## Hf3ZrO8 in P1, no. 1
r2SCAN results
pressure coefficient dω/dp of the highest optical phonon: 3.2 cm-1/GPa
mode Grüneisen parameter of the highest-frequency phonon: 0.95
γ_min for phonon modes with ω ≥ 50 cm-1: 0.79
elastic bulk modulus: 218 GPa

## Sr2Cu2ZnO2S2 in I4/mmm, no. 139
r2SCAN results
pressure coefficient dω/dp of the highest optical phonon: 8.9 cm-1/GPa
mode Grüneisen parameter of the highest-frequency phonon: 1.36
γ_min for phonon modes with ω ≥ 50 cm-1: 0.77
elastic bulk modulus: 84 GPa

## In7GaO12 in C2/c, no. 15
r2SCAN results
pressure coefficient dω/dp of the highest optical phonon: 5.7 cm-1/GPa
mode Grüneisen parameter of the highest-frequency phonon: 1.54
γ_min for phonon modes with ω ≥ 50 cm-1: -0.4
elastic bulk modulus: 172 GPa

## β-gallium(II) sulfide in P63/mmc, no. 194
r2SCAN+rVV10 results
pressure coefficient dω/dp of the highest optical phonon: 5.1 cm-1/GPa
mode Grüneisen parameter of the highest-frequency phonon: 0.41
γ_min for phonon modes with ω ≥ 50 cm-1: -0.2
elastic bulk modulus: 30 GPa
measured: bulk modulus = 37 GPa

## Rh3Te4 in C2/m, no. 12
r2SCAN results
pressure coefficient dω/dp of the highest optical phonon: 2.9 cm-1/GPa
mode Grüneisen parameter of the highest-frequency phonon: 1.33
γ_min for phonon modes with ω ≥ 50 cm-1: -1.0
elastic bulk modulus: 89 GPa

## lithiowodginite (LiTa3O8)
r2SCAN results
pressure coefficient dω/dp of the highest optical phonon: 3.2 cm-1/GPa
mode Grüneisen parameter of the highest-frequency phonon: 0.42
γ_min for phonon modes with ω ≥ 50 cm-1: -0.4
elastic bulk modulus: 119 GPa

## HgInAsSe in R3m, no. 160
r2SCAN+rVV10 results
pressure coefficient dω/dp of the highest optical phonon: 5.8 cm-1/GPa
mode Grüneisen parameter of the highest-frequency phonon: 1.48
γ_min for phonon modes with ω ≥ 50 cm-1: 1.1
elastic bulk modulus: 56 GPa

## D023 MnPd3 in I4/mmm
r2SCAN results
pressure coefficient dω/dp of the highest optical phonon: 3.4 cm-1/GPa
mode Grüneisen parameter of the highest-frequency phonon: 2.51
γ_min for phonon modes with ω ≥ 50 cm-1: 2.3
elastic bulk modulus: 162 GPa

## Pd3Si in Pnma
r2SCAN results
pressure coefficient dω/dp of the highest optical phonon: 3.0 cm-1/GPa
mode Grüneisen parameter of the highest-frequency phonon: 1.32
γ_min for phonon modes with ω ≥ 50 cm-1: 1.0
elastic bulk modulus: 173 GPa

## gadolinium tantalate in P2/c, no. 13
r2SCAN results
pressure coefficient dω/dp of the highest optical phonon: 3.4 cm-1/GPa
mode Grüneisen parameter of the highest-frequency phonon: 0.65
γ_min for phonon modes with ω ≥ 50 cm-1: -1.8
elastic bulk modulus: 154 GPa

## Gd3CdAlS7 in P63
r2SCAN results
pressure coefficient dω/dp of the highest optical phonon: 7.3 cm-1/GPa
mode Grüneisen parameter of the highest-frequency phonon: 0.93
γ_min for phonon modes with ω ≥ 50 cm-1: 0.46
elastic bulk modulus: 59 GPa

## Pd5GaP in P4/mmm, no. 123
r2SCAN results
pressure coefficient dω/dp of the highest optical phonon: 3.9 cm-1/GPa
mode Grüneisen parameter of the highest-frequency phonon: 2.12
γ_min for phonon modes with ω ≥ 50 cm-1: 2.01
elastic bulk modulus: 180 GPa

## Hf7ZrO16 in I-4m2, no. 119
r2SCAN results
pressure coefficient dω/dp of the highest optical phonon: 2.3 cm-1/GPa
mode Grüneisen parameter of the highest-frequency phonon: 0.61
γ_min for phonon modes with ω ≥ 50 cm-1: -4.16
elastic bulk modulus: 192 GPa

## InGeS3 in P-31m, no. 162
r2SCAN+rVV10 results
pressure coefficient dω/dp of the highest optical phonon: 3.9 cm-1/GPa
mode Grüneisen parameter of the highest-frequency phonon: 0.26
γ_min for phonon modes with ω ≥ 50 cm-1: -0.3
elastic bulk modulus: 27 GPa

## scandium aluminate perovskite in Pnma, no. 62
r2SCAN results
pressure coefficient dω/dp of the highest optical phonon: 4.3 cm-1/GPa
mode Grüneisen parameter of the highest-frequency phonon: 1.34
γ_min for phonon modes with ω ≥ 50 cm-1: 0.88
elastic bulk modulus: 226 GPa
measured: bulk modulus = 218 GPa (isothermal equation of state from diffraction to 5.2 GPa)

## Ba3V4O13 in C2/c, no. 15
r2SCAN results
pressure coefficient dω/dp of the highest optical phonon: 5.3 cm-1/GPa
mode Grüneisen parameter of the highest-frequency phonon: 0.23
elastic bulk modulus: 42 GPa

## nickel aluminate in Imma, no. 74
r2SCAN+U results
pressure coefficient dω/dp of the highest optical phonon: 4.5 cm-1/GPa
mode Grüneisen parameter of the highest-frequency phonon: 1.19
γ_min for phonon modes with ω ≥ 50 cm-1: -0.02
elastic bulk modulus: 207 GPa

## Er3Ag3Ga8 in Immm, no. 71
r2SCAN results
pressure coefficient dω/dp of the highest optical phonon: 4.5 cm-1/GPa
mode Grüneisen parameter of the highest-frequency phonon: 1.69
γ_min for phonon modes with ω ≥ 50 cm-1: 1.57
elastic bulk modulus: 91 GPa

## hafnium triselenide in P21/m, no. 11
r2SCAN+rVV10 results
pressure coefficient dω/dp of the highest optical phonon: -2.8 cm-1/GPa
mode Grüneisen parameter of the highest-frequency phonon: -0.34
γ_min for phonon modes with ω ≥ 50 cm-1: -0.36
elastic bulk modulus: 36 GPa

## Cs3FeS3 in Cmce, no. 64
r2SCAN+rVV10 results
pressure coefficient dω/dp of the highest optical phonon: 10.1 cm-1/GPa
mode Grüneisen parameter of the highest-frequency phonon: 0.58
γ_min for phonon modes with ω ≥ 50 cm-1: 0.1
elastic bulk modulus: 21 GPa

## MgFe6Ge6 in P6/mmm, no. 191
r2SCAN results
pressure coefficient dω/dp of the highest optical phonon: 5.9 cm-1/GPa
mode Grüneisen parameter of the highest-frequency phonon: 2.34
γ_min for phonon modes with ω ≥ 50 cm-1: 0.87
elastic bulk modulus: 126 GPa

## CuInSiTe4 in I-4
r2SCAN+rVV10 results
pressure coefficient dω/dp of the highest optical phonon: 5.7 cm-1/GPa
mode Grüneisen parameter of the highest-frequency phonon: 0.55
γ_min for phonon modes with ω ≥ 50 cm-1: -0.2
elastic bulk modulus: 34 GPa

## FeTa2F12 in P-1, no. 2
r2SCAN+U+rVV10 results
pressure coefficient dω/dp of the highest optical phonon: 1.2 cm-1/GPa
mode Grüneisen parameter of the highest-frequency phonon: 0.04
γ_min for phonon modes with ω ≥ 50 cm-1: -0.3
elastic bulk modulus: 23 GPa

## Ti2AlN in P63/mmc
r2SCAN results
pressure coefficient dω/dp of the highest optical phonon: 4.3 cm-1/GPa
mode Grüneisen parameter of the highest-frequency phonon: 1.20
γ_min for phonon modes with ω ≥ 50 cm-1: 1.2
elastic bulk modulus: 168 GPa
measured: bulk modulus = 169 GPa (MAX phase)

## SrPdIn4 in Cmcm
r2SCAN results
pressure coefficient dω/dp of the highest optical phonon: 5.4 cm-1/GPa
mode Grüneisen parameter of the highest-frequency phonon: 1.68
γ_min for phonon modes with ω ≥ 50 cm-1: 1.1
elastic bulk modulus: 56 GPa

## BaBi6O4(PO4)4 in P-1, no. 2
r2SCAN results
pressure coefficient dω/dp of the highest optical phonon: 6.3 cm-1/GPa
mode Grüneisen parameter of the highest-frequency phonon: 0.38
elastic bulk modulus: 63 GPa

## B8 aluminum arsenide
r2SCAN results
pressure coefficient dω/dp of the highest optical phonon: 5.2 cm-1/GPa
mode Grüneisen parameter of the highest-frequency phonon: 1.17
γ_min for phonon modes with ω ≥ 50 cm-1: 1.17
elastic bulk modulus: 93 GPa
measured: bulk modulus = 73 GPa (NiAs type, high-pressure phase, extrapolated to zero pressure, EDXD)

## Ba3LaIrO6 in R-3c
r2SCAN results
pressure coefficient dω/dp of the highest optical phonon: 4.9 cm-1/GPa
mode Grüneisen parameter of the highest-frequency phonon: 0.96
γ_min for phonon modes with ω ≥ 50 cm-1: 0.4
elastic bulk modulus: 103 GPa

## LaAlO3 in Imma
r2SCAN results
pressure coefficient dω/dp of the highest optical phonon: 5.9 cm-1/GPa
mode Grüneisen parameter of the highest-frequency phonon: 1.54
γ_min for phonon modes with ω ≥ 50 cm-1: -2.1
elastic bulk modulus: 201 GPa
measured: LaAlO3 (R-3c): bulk modulus = 190 GPa

## rock-salt RbF in Fm-3m
r2SCAN results
pressure coefficient dω/dp of the highest optical phonon: 13.5 cm-1/GPa
mode Grüneisen parameter of the highest-frequency phonon: 2.60
γ_min for phonon modes with ω ≥ 50 cm-1: 2.6
elastic bulk modulus: 30 GPa
measured: bulk modulus = 27.7 GPa (295 K, average of room-temperature measurements in Landolt-Börnstein)

## Mg5Pt10Si16 in F-43m, no. 216
r2SCAN results
pressure coefficient dω/dp of the highest optical phonon: 7.1 cm-1/GPa
mode Grüneisen parameter of the highest-frequency phonon: 2.06
γ_min for phonon modes with ω ≥ 50 cm-1: 0.39
elastic bulk modulus: 141 GPa

## Y5Ge3C in P63/mcm, no. 193
r2SCAN results
pressure coefficient dω/dp of the highest optical phonon: 6.1 cm-1/GPa
mode Grüneisen parameter of the highest-frequency phonon: 0.88
γ_min for phonon modes with ω ≥ 50 cm-1: 0.41
elastic bulk modulus: 81 GPa